r2SCAN+rVV10 predicts that CeS2Cl2 in #12 has an avg. Bader vol. (Ce) of 17.6 Å^3, an avg. Bader vol. (S) of 27.9 Å^3 and an avg. Bader vol. (Cl) of 29.9 Å^3. r²SCAN predicts that Au4Mg2Ca2Ba3 in #164 has an electron occupation of the 5p subshell per barium atom of 6.0, a normalized first moment of the occupied Ba 5p projected density of states about EF of -14.25 eV, an electron occupation of the 5d subshell per gold atom of 9.9 and a normalized first moment of the occupied Au 5d projected density of states about EF of -4.84 eV. r²SCAN predicts that PtNa2H6 in #225 has a √⟨u²⟩ per Cartesian component for Na at 298 K of 0.143 Å, a √⟨u²⟩ per Cartesian component for Pt at 298 K of 0.105 Å and a √⟨u²⟩ per Cartesian component for H at 298 K of 0.188 Å. r2SCAN+rVV10 predicts that C10H10Cl2N2O in #2 has a conduction-band effective mass at 12° from [11−1] of 2.0 m0 and an electron effective mass at 18° from the a axis of 3.7 m0. r²SCAN predicts that IrHfBa2O6 in #166 has an avg. Bader vol. (Ba) of 22.6 Å^3, an avg. Bader vol. (Hf) of 9.8 Å^3, an avg. Bader vol. (Ir) of 11.8 Å^3 and an avg. Bader vol. (O) of 13.0 Å^3. r²SCAN predicts that a freestanding sheet of HfSeHBr (remark: doubtful) has an electron affinity of 3.88 eV. In experiments on In2ZnSe4 (phase not stated), the band gap is 1.82 eV (one of three discrepant reported values). HSE06 predicts that In2ZnSe4 in #160 has a calculated band gap of 0.73 eV. r2SCAN with HSE06 band edges predicts that Li on Zn's site in Zn4V2O9 in P21 (site 2a at 0.26 0.38 0.74, in the growth that favours it most) has a formation energy at the VBM for charge state +1 of 1.61 eV, a formation energy at the VBM for charge state 0 of 1.92 eV and a formation energy at the VBM for charge state -1 of 2.77 eV. r²SCAN gives AlTb3 in #221 an avg. Bader vol. (Tb) of 24.0 Å^3 and an avg. Bader vol. (Al) of 35.7 Å^3. r²SCAN gives AgMgY2 in #225 an Y 4d partial density of states at the Fermi level per eV per Y atom of 1.24 and an Ag 4d partial density of states at the Fermi level per eV per Ag atom of 0.087. r²SCAN predicts that Mg4P6N12Se in #217 has a √⟨u²⟩ per Cartesian component for Mg at 298 K of 0.078 Å, a √⟨u²⟩ per Cartesian component for P at 298 K of 0.054 Å, a √⟨u²⟩ per Cartesian component for N at 298 K of 0.069 Å and a √⟨u²⟩ per Cartesian component for Se at 298 K of 0.083 Å. HSE06 + SOC gives conduction electrons in zincblende BeSe a 300 K Seebeck coefficient when doped to 1e+18 carriers per cubic centimeter of -464 μV/K, a 300 K Seebeck coefficient when doped to 1e+19 carriers per cubic centimeter of -270 μV/K, a 300 K Seebeck coefficient when doped to 1e+20 carriers per cubic centimeter of -103 μV/K and a 300 K Seebeck coefficient when doped to 1e+21 carriers per cubic centimeter of -26 μV/K. r²SCAN predicts that Sn2Ir2Sr in #139 has an interband imaginary permittivity ε″ at 3 eV of 8.5 and an interband imaginary permittivity ε″ at 5 eV of 7.5. PBEsol+DMFT predicts that a neutral vacancy on the Mo sublattice (site 1 of 2) in Mo2WCr3C6 in #156 (48 atoms per supercell) has a max. long-lived d moment (PM state) of 0.098 μ_B and a largest equal-time local magnetic moment of any d shell of 1.857 μ_B. In the lab, unstrained MoNiO4 (P2/c) shows a highest zone-centre phonon of 852 cm⁻¹ (polycrystal, 295 K, Raman spectroscopy). PBEsol gives wolframite-type MoNiO4 (ε_biax = -1% in the (010) plane) (remark: not the ground state; without LO-TO splitting) a highest-frequency Γ mode without LO–TO splitting of 795 cm^-1. r²SCAN gives MoCa2O5 in #5 a calculated band gap of 3.32 eV. r²SCAN gives ZnPt2SrSi2 in #164 an EFG Vzz (Sr) of -2.54 ×10²¹ V/m², a Sr quadrupolar asymmetry parameter ηQ of 0.00, a magnitude of the Sr quadrupole coupling constant of 18.7 MHz, a highest Sr NQR frequency of 3.12 MHz, an EFG Vzz (Zn) of 2.91 ×10²¹ V/m² and a Zn quadrupolar asymmetry parameter ηQ of 0.00. r²SCAN gives Sc5In2Sb in I4/mcm a calculated band gap of 0.00 eV. r2SCAN+rVV10 predicts that ZnY3C3 in #51 has a layer thickness between outermost atomic planes of 9.93 Å, an interlayer d-spacing of the bulk of 9.93 Å and a shortest interlayer contact of 3.24 Å. r²SCAN predicts that NbAuZnAl in Pmmm has a ħω_p of 4.51 eV, a root-mean-square Fermi velocity of 5.06 ×10⁵ m/s, a ρ0λ product of 13.7 ×10⁻¹⁶ Ω m², an ωp,min of 4.37 eV, a maximum Drude plasma frequency of 4.63 eV and a product of bulk resistivity and mean free path (ρ0λ) along the optimal axis of 12.2 ×10⁻¹⁶ Ω m². r²SCAN gives Sr2Si5N8 in Pmn21 an upper-bound estimate of the polarization reversal barrier Eb of 279 meV per atom, an upper bound on the polar well depth of 235 meV per atom, an intrinsic coercive field Ec (upper bound) of 112 MV/cm and a total-energy difference E(nonpolar reference) − E(polar) of 279 meV per atom. r²SCAN gives ZnCo5Ti6 in #71 a ħω_p of 3.28 eV, a root-mean-square Fermi velocity of 3.08 ×10⁵ m/s, a ρ0λ product of 15.0 ×10⁻¹⁶ Ω m², an ωp,min of 3.13 eV, a maximum Drude plasma frequency of 3.39 eV and a product of bulk resistivity and mean free path (ρ0λ) along the optimal axis of 14.0 ×10⁻¹⁶ Ω m². r2SCAN+U+rVV10 predicts that VAsO4F in #19 has a total magnetic moment per atom of 0.14 μB/atom. r2SCAN+rVV10 predicts that K2LiAlBi2 in Ibam has an electron effective mass for density of states calculations of 0.89 m0, a CB effective density of states at 300 K of 2.1e+19 cm^-3, a splitting between the lowest and second-lowest conduction bands of 0.19 eV, a valence-band hole effective mass of 0.72 m0, a hole density-of-states effective mass of 1.9 m0 and a Nv at 300 K of 6.6e+19 cm^-3. r²SCAN predicts that La2Ag5Ga3 in Ibam has a DOS at EF of 0.61 per eV per atom. r²SCAN predicts that La4O4Se2S in Amm2 has a √⟨u²⟩ per Cartesian component for La at 0 K of 0.033 Å, a √⟨u²⟩ per Cartesian component for O at 0 K of 0.058 Å, a √⟨u²⟩ per Cartesian component for Se at 0 K of 0.046 Å and a √⟨u²⟩ per Cartesian component for S at 0 K of 0.059 Å. r2SCAN+SOC gives Ge substituting for Al in Co2AlSi2 in P-3m1 (1 in 9) a substitution energy of 0.99 eV. r2SCAN+rVV10 predicts that La5Sb2 in #15 has a formation energy from the elements of -0.85 eV/atom. r²SCAN gives Ba2CdGe2O7 in P-421m an EFG Vzz (Ge) of 8.99 ×10²¹ V/m², a Ge quadrupolar asymmetry parameter ηQ of 0.87, a magnitude of the Ge quadrupole coupling constant of 42.6 MHz and a highest Ge NQR frequency of 6.64 MHz. r²SCAN gives ZnRhHf in #63 a bulk modulus K of 166 GPa. r²SCAN predicts that CuCo4GaS8 in F-43m has an elastic modulus c11 of 192 GPa, an elastic modulus c12 of 83.8 GPa and an elastic modulus c44 of 74.3 GPa. r²SCAN predicts that V2Ti3B6 in #65 has a ρλ along the worst axis of 18.8 ×10⁻¹⁶ Ω m².